{"formula": "SnLa2BaO6", "sg": "R3", "case": "+1.5% [0001] uniaxial strain", "xc": "r2SCAN", "static permittivity": 19}
{"formula": "indium disilicate (In2Si2O7)", "sg": "C2/m", "xc": "r2SCANh", "static permittivity": 8}
{"formula": "RbAsF6", "sg": "R-3", "xc": "r2SCAN", "static permittivity": 5}
{"formula": "double perovskite Ca2NaIO6", "xc": "r2SCAN", "static permittivity": 10}
{"formula": "MgMnGa2O6", "sg": "R3", "xc": "r2SCAN+U and HSE06", "static permittivity": 13}
{"formula": "tetragonal barium molybdate", "xc": "B3LYP", "static permittivity": 10, "lab value": "static permittivity = 9.84 (microwave dielectric measurement)"}